{"compound": "NbO₈Rb₃", "space_group": "No. 121", "method": "DD-r²SCANH with spin-orbit coupling", "calculated band gap [eV]": 7.03}
{"compound": "KNiP", "space_group": "No. 139", "method": "PBEsol", "net moment [μB/atom]": 0.00}
{"compound": "CeGaRu", "space_group": "No. 12", "method": "r2SCAN", "density [g/cm³]": 8.53, "cohesive energy [eV/atom]": 5.07, "states at Fermi level [per eV per atom]": 0.61}
{"compound": "AlLiP₂Se₆", "space_group": "No. 149", "method": "r2SCAN", "mean electron mass [m_e]": 0.75}
{"compound": "AgCl₄K₃", "space_group": "No. 221", "method": "PBE+D4", "volume [Å³/atom]": 28.6}
{"compound": "Bi₂Sn", "space_group": "No. 166", "method": "r2SCAN", "density [g/cm³]": 7.78, "cohesive energy [eV/atom]": 2.57, "states at Fermi level [per eV per atom]": 0.102}
{"compound": "Y2SeS", "space_group": "P4/mmm", "method": "PET-OMAD-S (machine-learned potential)", "bulk modulus [GPa]": 95}
{"compound": "Cs₂N₄TaV", "space_group": "No. 82", "method": "LDA", "volume [Å³/atom]": 18.7}
{"compound": "Mg4Ir7As6", "space_group": "Im-3m", "method": "PBE", "calculated band gap [eV]": 0.00}
{"compound": "Cu₃SeTaTe₃", "space_group": "No. 160", "method": "r2SCAN", "energy of formation [eV/atom]": -0.39}
{"compound": "δ-Al₃Ni₂", "system": "under uniaxial strain of +1% in the [0001] direction", "method": "PBEsol", "volume [Å³/atom]": 13.6}
{"compound": "KMnO₂", "space_group": "No. 12", "system": "double counting: following, kelvin: 1200", "method": "PBEsol+DMFT at 1200 K, paramagnetic", "paramagnet's gap by DMFT [eV]": 2.6, "paramagnet's largest lasting local moment along one axis by DMFT [μB]": 3.9, "largest instantaneous local moment along one axis by DMFT [μB]": 4.00}
{"compound": "Mo₃P", "space_group": "No. 121", "method": "r2SCAN", "energy of formation [eV/atom]": -0.36}
{"compound": "rock-salt HNa", "method": "PBEsol", "bulk modulus [GPa]": 24, "measured": "bulk modulus = 19 GPa (NaCl)"}
{"compound": "hcp Mg", "space_group": "No. 194", "system": "+1.5% biaxial (0001) strain at constant perpendicular cell length", "method": "PBE+D3", "lowest optical phonon at the zone centre (negative if imaginary) [cm⁻¹]": 124.1}
{"compound": "AlPt₄Si", "space_group": "No. 157", "method": "r2SCAN", "calculated band gap [eV]": 0.00}
{"compound": "marcasite FeTe₂(010) surface", "space_group": "No. 58", "system": "slab thickness = 9.2 Å", "method": "PW91", "remark": "doubtful: it includes the strain energy of another functional's geometry", "surface energy [J/m2]": 1.00}
{"compound": "Tl3SbS4", "space_group": "I-43m", "method": "r²SCANh", "calculated band gap [eV]": 2.23}
{"compound": "Be₃Ru", "space_group": "No. 139", "method": "r2SCAN", "net moment [μB/atom]": 0.00}
{"compound": "BeLi₃O₅P", "space_group": "No. 4", "method": "DD-r²SCANH", "calculated band gap [eV]": 9.92}
{"compound": "Li2Pd2Sn", "space_group": "R3m", "method": "r2SCAN", "volume [Å³/atom]": 15.3}
{"compound": "F₆GaRb₂Sc", "space_group": "No. 225", "method": "r2SCAN", "density [g/cm³]": 3.69, "cohesive energy [eV/atom]": 4.60}
{"compound": "CuI3", "space_group": "Cm", "method": "r²SCAN+rVV10", "volume [Å³/atom]": 33.7}
{"compound": "B2 RuGa", "space_group": "Pm-3m", "method": "PBE", "volume [Å³/atom]": 14.0, "measured": "volume = 13.64 Å³/atom (diffraction)"}
{"compound": "ZnTe", "space_group": "F-43m", "system": "-2.4% biaxial strain in the (001) plane", "method": "Stillinger-Weber (force field)", "volume [Å³/atom]": 27.8, "measured": "unstrained ZnTe (F-43m): volume = 28.22 Å³/atom (diffraction)"}
{"compound": "cubic Laves phase Fe₂Hf", "system": "transition: Curie", "method": "PBE force theorem", "Curie-Weiss temperature by the force theorem [K]": 1359, "magnon bandwidth by the force theorem [meV]": 547, "spin-wave stiffness by the force theorem [meV Å²]": 652}
{"compound": "Mo₃Ta", "space_group": "No. 65", "method": "PBEsol", "volume [Å³/atom]": 15.8}
{"compound": "F₂OTi", "space_group": "No. 6", "method": "HSE06", "energy of formation [eV/atom]": -3.44}
{"compound": "Ba₁₅Ni₂P₂", "space_group": "No. 71", "method": "r2SCAN", "net moment [μB/atom]": 0.05}
{"compound": "Na₂O₄SiZn", "space_group": "No. 7", "method": "r2SCAN", "density [g/cm³]": 3.39, "energy above competing phases [meV/atom]": -19, "cohesive energy [eV/atom]": 4.80, "measured": "density = 3.4 g/cm³ (single crystal)"}
{"compound": "Ga₂H₄N₂Te₅", "space_group": "No. 1", "method": "HSE06 with spin-orbit coupling", "excess of the least direct gap over the band gap with spin-orbit coupling in HSE06 [eV]": 0.06, "valley splitting of the valence edge in HSE06 [meV]": 163}
{"compound": "IrO2", "space_group": "P42/mnm", "system": "at 12 GPa", "method": "LDA", "volume [Å³/atom]": 10.0, "measured": "IrO2 (P42/mnm) at ambient pressure: volume = 10.68 Å³/atom (diffraction)"}